Simulation summary

Task: estimate the r2SCAN shifted to the HSE06 gap result for copper monobromide (CuBr) (#194).
Answer: refractive index extrapolated to infinite wavelength 2.22, electronic contribution to the dielectric constant 4.91, index of refraction n for 589 nm light 2.44, static electronic birefringence 0.274, birefringence Δn at 589 nm 0.488 and E$_{onset}$ (direct absorption, α = 1/μm) 2.18 eV
Experiment gives CuBr (F-43m) a refractive index of 2.116 (at 589 nm) and an electronic permittivity of 4.062.

Q: What does r2SCAN+U give for SrNi(CO$_{3}$)$_{2}$ (#148)?
A: The Weiss temperature θ$_{W}$ is -2.8 K.

Task: estimate the r2SCAN+rVV10 result for P-4m2 AlInP2(100) [zincblende (110)] on Pnma SrZrO3(001).
Answer: work of separation 1.90 J/m², closest atomic contact across the interface 1.78 Å and dipole-induced potential shift at the interface 2.23 eV

Q: What does DFT (r2SCAN) give for TaMoRhPt (Pmmm)?
A: The avg. Bader charge (Ta) is 1.35 e, the avg. Bader charge (Mo) is 0.54 e, the avg. Bader charge (Rh) is -0.67 e and the avg. Bader charge (Pt) is -1.22 e.

Task: estimate the HSE06+SOC result for electrons in Na$_{4}$OI$_{2}$ (#139).
Answer: maximum PF/τ at room temperature 2.2 ×10¹⁰ W/(m K² s), maximum PF/τ at 600 K 6.1 ×10¹⁰ W/(m K² s) and maximum PF/τ at 900 K 11 ×10¹⁰ W/(m K² s)

Q: What does r2SCAN+rVV10 give for spinel Lu$_{2}$MnSe$_{4}$ (remark: without LO-TO splitting)?
A: The top zone-centre optical mode is 214 cm^-1.

Task: estimate the LDA against the same mixture relaxed again result for Ca$_{3}$Ag$_{5}$ (#189) (compare: mixture).
Answer: E(compound) − E(competing-phase mixture) in DFT-LDA 21 meV/atom

Task: estimate the DFT (r2SCAN) result for Ti4Ni2N (Fd-3m).
Answer: L* value 74, redness (a*) 2, color parameter b* -8 and colour coordinate C* (CIELAB) 8